rock-salt HfC (Fm-3m), +1% biaxial strain in the (001) plane, other dimensions held by PBE → DOS within ~0.2 eV of EF 0.137 states/eV per atom, strain energy Es 4.610 meV/atom, half-trace of the in-plane stress tensor (compression negative) 5.739 GPa
hexagonal MoP by LDA → DOS within ~0.2 eV of EF 0.377 states/eV per atom, avg. Fermi velocity vF 6.388 10⁵ m/s
hexagonal ReB2 (P63/mmc) by PBEsol → DOS within ~0.2 eV of EF 0.211 states/eV per atom, isotropic shear modulus μ (Hill approximation) 286.2 GPa, modulus of elasticity (Hill average) 679.4 GPa, c11 667.0 GPa, c12 173.3 GPa, c13 138.2 GPa; vs measured: shear modulus = 273 GPa (hexagonal ReB2 type, 295 K, resonant ultrasound spectroscopy), Young's modulus = 661 GPa (hexagonal ReB2 type, 295 K, resonant ultrasound spectroscopy), C11 = 674 GPa (hexagonal ReB2 type, 295 K, resonant ultrasound spectroscopy), C12 = 192 GPa (hexagonal ReB2 type, 295 K, resonant ultrasound spectroscopy), C13 = 185 GPa (295 K, resonant ultrasound spectroscopy)
CaRu2P2 (I4/mmm), on the lattice of CaRu2As2 by LDA → DOS within ~0.2 eV of EF 0.269 states/eV per atom
CsCl-type PdIn by PBE → DOS within ~0.2 eV of EF 0.341 states/eV per atom, avg. Fermi velocity vF 10.48 10⁵ m/s
Hf2Si (I4/mcm) by PBEsol → DOS within ~0.2 eV of EF 0.408 states/eV per atom, Drude plasma energy ħω_p averaged over directions 3.617 eV, bare in-plane plasma frequency ωp,ab 2.801 eV, unscreened plasma frequency along c 4.854 eV, bulk resistivity × MFP, directional mean 18.88 10⁻¹⁶ Ω m², basal-plane resistivity scaling figure of merit (ρ0λ) 29.35 10⁻¹⁶ Ω m²
AuCu3-type YSn3 (Pm-3m) by PBE (remark: doubtful) → DOS within ~0.2 eV of EF 0.510 states/eV per atom
niccolite (NiAs), -1% biaxial strain in the (0001) plane by r²SCAN → DOS within ~0.2 eV of EF 0.476 states/eV per atom, strain energy Es 2.377 meV/atom, half-trace of the in-plane stress tensor (compression negative) -2.737 GPa
Nb2AlC MAX phase (P63/mmc), +2.4% uniaxial strain along [0001] by PBEsol → DOS within ~0.2 eV of EF 0.400 states/eV per atom, strain energy Es 5.874 meV/atom, uniaxial stress (+ tensile, − compressive) 5.607 GPa
1T-PdTe2, +1.6% biaxial strain in the (0001) plane by WC → DOS within ~0.2 eV of EF 0.489 states/eV per atom, avg. Fermi velocity vF 6.884 10⁵ m/s, Drude plasma energy ħω_p averaged over directions 5.750 eV, bare in-plane plasma frequency ωp,ab 5.953 eV, unscreened plasma frequency along c 5.319 eV, bulk resistivity × MFP, directional mean 12.47 10⁻¹⁶ Ω m²; vs measured: unstrained PdTe2 (P-3m1): plasma energy = 4.5 eV (in the basal plane, 10 K, infrared reflectivity)
B2 CoAl (Pm-3m), -2% uniaxial strain along [001] by optB88-vdW → DOS within ~0.2 eV of EF 0.425 states/eV per atom, strain energy Es 3.260 meV/atom, uniaxial stress (+ tensile, − compressive) -5.190 GPa
Pt (Fm-3m), -1.2% biaxial strain in the (001) plane by PBE → DOS within ~0.2 eV of EF 1.842 states/eV per atom, avg. Fermi velocity vF 4.157 10⁵ m/s, strain energy Es 3.534 meV/atom, half-trace of the in-plane stress tensor (compression negative) -3.300 GPa